Simulation summary

compound & symmetry & method & remark & result & lab value \\
\hline
Al$_2$O$_3$ & R3m, #160 & r2SCAN & - & lowest Γ-point phonon frequency excluding acoustic modes (imaginary reported as negative) 232.2 cm⁻¹; directionally averaged lattice thermal conductivity κ$_L$ at 300 K 18.30 W m-1 K-1; lattice thermal conductivity perpendicular to the c axis at 300 K 18.08 W m-1 K-1; lattice thermal conductivity κ$_L$ along c at 300 K 18.76 W m-1 K-1; Tr(κ$_L$)/3 at 300 K with zero isotopic mass variance 18.32 W m-1 K-1 & Al2O3 (corundum, R-3c): thermal conductivity 0.3 W/(cm K), or 30 W/(m K) (in the basal plane, 298 K); Al2O3 (phase not stated): thermal conductivity 30 W/(m K) (298 K, bulk); Al2O3 (sapphire, R-3c): thermal conductivity 35 W/(m K) (single crystal, along c, 311 K, high vacuum apparatus) \\
trirutile Bi$_2$MgO$_6$ & - & r2SCAN+rVV10 & - & E$_f$ -1.45 eV atom⁻¹ & - \\
SrCo$_2$Si$_2$ & Fddd, #70 & r2SCAN & - & single-crystal elastic constant C44 62.7 GPa; single-crystal elastic constant C55 66.9 GPa; single-crystal elastic constant C66 17.7 GPa & - \\
GaSe & Fm-3m, #225 & r2SCAN & - & V/N 20.5 Å³/atom & GaSe (P63/mmc): volume 24.24 Å³/atom (diffraction) \\
AuSn$_2$Sb & R3m, #160 & r2SCAN+rVV10 & - & density of states within about 0.2 eV of the Fermi energy 0.477 states/eV per atom; average band velocity magnitude at E$_F$ 8.898 10⁵ m/s & - \\
Ag$_2$NiO$_2$ & R-3m, #166 & r2SCAN+U & - & vibrational free energy F$_{vib}$ at T = 50 K 40 meV atom⁻¹; vibrational free energy F$_{vib}$ at T = 100 K 37 meV atom⁻¹; vibrational free energy F$_{vib}$ at T = 200 K 20 meV atom⁻¹; vibrational free energy F$_{vib}$ at T = 298 K -6 meV atom⁻¹; vibrational free energy F$_{vib}$ at T = 600 K -127 meV atom⁻¹; vibrational free energy F$_{vib}$ at T = 1000 K -347 meV atom⁻¹ & - \\
BiScO3 & C2/c & r2SCAN & - & electron polaron level below the CBM 1.79 eV; electron self-trapping energy 0.20 eV; depth of the self-trapped electron level on Bi 1.79 eV & - \\
Ca$_2$AuAs & Fm-3m, #225 & r2SCAN & - & Froehlich coupling parameter of the electron polaron 0.218; polaronic binding energy of a conduction electron 4.8 meV; effective mass of the electron polaron 0.17 m0; dimensionless Fröhlich hole–phonon coupling constant 0.142; E$_b$ (hole polaron) 3.1 meV; polaron-renormalised hole mass 0.10 m0 & - \\
Hf$_3$Rh$_2$Cu & P4/mmm, #123 & PBEsol & - & V/N 16.7 Å³/atom & - \\
In2Bi3 & P1 & r2SCAN+rVV10 & - & calculated E$_{gap}$ 0.00 eV & - \\
Ta$_8$Si$_9$As$_7$ & P4mm, #99 & r2SCAN & - & V/N 16.0 Å³/atom & - \\
PbS4Si & I-4 & AM05 & doubtful: it includes the strain energy of another functional's geometry & E$_f$ -0.29 eV atom⁻¹ & - \\
In$_3$SbS$_2$ & Pmn2$_1$, #31 & r2SCAN+rVV10 & - & unscreened free-electron (Drude) plasma energy 4.67 eV; minimum unscreened plasma energy over polarizations 3.13 eV; position of the lowest plasmon resonance 14.55 eV; solar absorptance of an opaque sample 48 %; visible light transmittance of a 10 nm film 32 %; width of the hyperbolic frequency range 0.00 eV & - \\
chalcopyrite CuGaTe2 & I-42d & r2SCAN & - & clamped-ion permittivity ε$_∞$ computed with the r2SCAN functional 11.46 & electronic permittivity 8 (chalcopyrite, from refractive index squared) \\
Ba3NaS6U & R-3c & r2SCAN+rVV10 shifted to the HSE06 gap & - & calculated E$_{onset}$ − E$_g$ 0.49 eV; threshold energy for direct absorption of 10 per micrometer 3.47 eV; α at 589 nm (direct transitions only) 0.00 per μm; ideal solar cell efficiency for a 0.5 μm thick absorber with direct absorption only 2.5 % & - \\
Ti4Ru5Ga & P4/mmm & r2SCAN & - & interband ε$_2$ at 3 eV 30; interband ε$_2$ at 5 eV 14 & - \\